When CaIr2GeSi (I4mm) is calculated with DFT-r2SCAN, the modulus of the germanium nuclear quadrupole coupling e²Qq/h is 4.36 MHz, the highest nuclear quadrupole resonance frequency of germanium is 0.726 MHz, the principal EFG component Vzz at the Si site is 2.02 ×10²¹ V/m² and the (Vxx − Vyy)/Vzz at the Si site is 0.00.
We ran r2SCAN+U+rVV10 on Rb3Cu2NiBr8 (P21/m) and found that its μ0M is 0.027 T and its degree of spin polarisation at the Fermi energy is 100 %.
When Gd4 S4 Se3 (C2/m, #12) is calculated with r2SCAN+rVV10, the ⟨μ_spin(Gd)⟩ including induced moments is 7 μB.
When p-type carriers in Ca2 N1 P1 Sr1 (P4/mmm, #123) is calculated with r2SCAN+SOC (remark: The undoped crystal's own electrons and holes change the coefficient by 10 μV/K or more up to 10¹⁸ per cm³ at 900 K, and the second set's often at heavier doping and lower temperature too. Those values hang on the gap, and on giving electrons and holes the same relaxation time. r2SCAN usually makes a gap too narrow. HSE06 gives these bands a gap of 1.17 eV), the (S²σ/τ)_max at T = 300 K is 4.9 ×10¹⁰ W/(m K² s), the (S²σ/τ)_max at T = 600 K is 17 ×10¹⁰ W/(m K² s) and the (S²σ/τ)_max at T = 900 K is 36 ×10¹⁰ W/(m K² s).
We ran DFT-r2SCAN on Ti4MoCo5 (P4/mmm) and found that its unscreened free-carrier plasma energy ħω_p is 3.79 eV, its minimum unscreened ħω_p over polarizations is 2.97 eV, its first (lowest) plasmon energy is 16.06 eV, its solar absorptance at zero transmittance is 47 %, its luminous transmittance T_lum for a 10 nm thin film is 19 % and its energy width ΔE of the hyperbolic window is 0.00 eV.
When Mg3Bi2 (I-42d) (temperature: 900, bands: hse06, carriers: holes, doping: 19) is calculated with AMSET without the carriers' screening of phonons (r2SCAN's bands fitted to HSE06's, with spin-orbit coupling), the p-type Seebeck coefficient S (10¹⁹ cm⁻³, 900 K, AMSET) is 346 uV/K, the maximum p-type power factor at 900 K from AMSET is 19.7 μW/(cm K²), the AMSET best-axis power factor S²σ at optimal hole doping at 900 K is 20.6 μW/(cm K²), the thermoelectric power factor (PF) anisotropy ratio, best/worst axis, with hole doping optimized for the best axis (AMSET, T = 900 K) is 1.1 and the peak p-type ZT at 900 K with an assumed lattice thermal conductivity is 0.96.
When MgAl2O4 spinel (Fd-3m, #227) is calculated with revPBE, the computed energy band gap is 5.06 eV.
When the (001) facet of Ca2 N1 O3 P1 (Pnma, #62) (Ca termination above 2 O, from the bulk band edges) is calculated with DFT-r2SCAN, the surface ionisation energy is 3.83 eV.
When Co1 Ir2 Rh1 (I4/mmm, #139) is calculated with DFT-r2SCAN, the worst-axis resistivity scaling figure of merit ρ0 × λ is 7.92 ×10⁻¹⁶ Ω m² and the transport spin polarisation is -20 %.
When Ba14Au6N3 (P3m1) is calculated with DFT-r2SCAN, the interstitial electron count per f.u. is 0.22.
We ran DFT-r2SCAN on Ni4 Pt1 Zr1 (F-43m, #216) and found that its dNN(Ni–Ni) is 2.36 Å, its minimum nickel–platinum bond distance d_min is 2.79 Å and its minimum zirconium–nickel bond distance d_min is 2.79 Å.
When Bi2 Br1 Lu1 O4 (P4/mmm, #123) is calculated with DFT-r2SCAN, the energy above the hull (EAH) is 0.0 meV atom⁻¹, the cohesive energy (E_coh) is 4.85 eV per atom, the D_calc is 8.94 g/cm^3 and the spin-orbit-corrected formation energy per atom is -2.035 eV per atom.
We ran DFT-r2SCAN on phase III Na2SO4 and found that its band-gap shift per unit pressure is 104 meV/GPa, its computed band-gap deformation potential dE_g/d ln V is -5.09 eV, its computed rate of change of the minimum vertical gap with the natural logarithm of volume is -5.29 eV and its inverse volume compressibility is 48.8 GPa. Experimentally, Na2SO4 (thenardite, Fddd) has a bulk modulus of 43.4 GPa (single crystal, 298 K, adiabatic).
We ran GLLB-SC on Ba3 Se5 Si1 (I4/mcm, #140) and found that its computed energy band gap is 3.39 eV. Measurements on Ba3 Se5 Si1 (orthorhombic, Pnma) find a band gap of 2.58 eV.
When Cl on O's site in 2H-BaNiO3 (P63/mmc) (in the growth that favours it most) is calculated with r2SCAN with HSE06 band edges (remark: further charges may be stable), the defect formation energy ΔHD,q (q = 0, EF = EV) is 2.27 eV.
When Ag3 Au1 Ca1 (I4mm, #107) is calculated with DFT-PBEsol (remark: without LO-TO splitting), the ω_max(Γ) is 177 cm⁻¹.
We ran DFT-r2SCAN on O4 Rb2 Sm1 Tm1 (P2/m, #10) (remark: 4f levels left out) and found that its computed Eg^dir is 3.93 eV.
We ran PET-OMat-S (machine-learned potential) on half-Heusler TiPtGe (F-43m, #216) and found that its lattice thermal conductivity at 300 K, averaged over x, y and z is 21.45 W m⁻¹ K⁻¹ and its isotopically pure lattice thermal conductivity κ_pure at 300 K, averaged over x, y and z is 22.16 W m⁻¹ K⁻¹.
When Ba3 O9 Re1 Tm2 (P-3m1, #164) is calculated with DFT-r2SCAN, the avg. Bader vol. (Ba) is 23.0 Å3, the avg. Bader vol. (Tm) is 11.8 Å3, the avg. Bader vol. (Re) is 9.2 Å3 and the avg. Bader vol. (O) is 13.7 Å3.
When Zn(OH)2 (P212121) is calculated with DFT-r2SCAN, the minimum oxygen–hydrogen bond distance d_min is 0.98 Å and the minimum zinc–oxygen bond distance d_min is 1.94 Å.
When Mg1 S4 Sn2 (Fd-3m, #227) is calculated with DFT-r2SCAN, the modulus of elasticity in shear is 9 GPa and the modulus of elasticity in tension is 25 GPa.
When Br3 Nd1 Sm1 (C2/m, #12) is calculated with r2SCAN+rVV10, the m*h,b is 1.8 mₑ, the hole effective mass at 9° from the a axis is 2.4 mₑ and the hole mass 9° off the ab-plane normal is 9.7 mₑ.
When Ca4 Ge1 Pd3 (Pmm2, #25) is calculated with DFT-r2SCAN, the density of states at the Fermi energy is 0.44 per eV per atom.
We ran DFT-r2SCAN on Bi2 Br1 Cl1 Mg2 S4 (Cm, #8) (remark: without LO-TO splitting) and found that its ω_max(Γ) is 333 cm⁻¹.
When Ag1 Hg2 Pu5 (Cmcm, #63) is calculated with DFT-r2SCAN, the atomic volume is 27.4 A^3/atom.
When rock-salt MgO(100) on tetragonal Ba2SnO4(001) is calculated with r2SCAN+rVV10, the work of separation per unit area is 0.759 J/m^2, the shortest film–substrate distance is 2.16 Å and the interface dipole potential step ΔV is 1.74 eV.
When interstitial Fe in Pb2ZrTiO6 (R3m) is calculated with r2SCAN with HSE06 band edges (remark: further charges may be stable), the photoluminescence linewidth at 300 K for recombination of a valence-band hole with the defect in charge state +2 is 0.47 eV.
We ran DFT-PBEsol on Bi1 Ga1 O6 S1 (P312, #149) and found that its lowest q = 0 optical phonon frequency ν_opt (minus sign if imaginary) is 85.54 cm⁻¹, its orientationally averaged electronic relative permittivity εr,∞ is 5.225, its directionally averaged long-wavelength refractive index is 2.286 and its birefringence (ne − no) is 0.060.
We ran DFT-PBEsol on Ac2 Br2 Se1 Te1 (P-3m1, #164) and found that its mh* (harmonic average over directions) is 0.327 mₑ.
When Ag3PS4 (Pmn21) is calculated with DFT-r2SCAN (remark: signs depend on the cell's orientation), the ionic contribution to the Pockels coefficient r33 is 2.32 pm/V, the ionic contribution to the Pockels coefficient r13 is -2.27 pm/V, the ionic contribution to the Pockels coefficient r51 is -1.46 pm/V, the ionic contribution to the Pockels coefficient r23 is -0.98 pm/V and the ionic contribution to the Pockels coefficient r42 is -0.66 pm/V.
When Cs2 K1 Na1 Se2 (P4mm, #99) is calculated with DFT (LDA), the atomic volume is 35.5 A^3/atom.
When MgSnN2 (Pna21) is calculated with r2SCANh, the computed Eg^dir is 2.26 eV, the computed Eg (with SOC) is 2.26 eV, the D_calc is 5.14 g/cm^3 and the signed distance to the hull of all other phases (positive above) is -103 meV atom⁻¹. When MgSnN2 (alloy, Fm-3m) is measured, the band gap is 2.3 eV.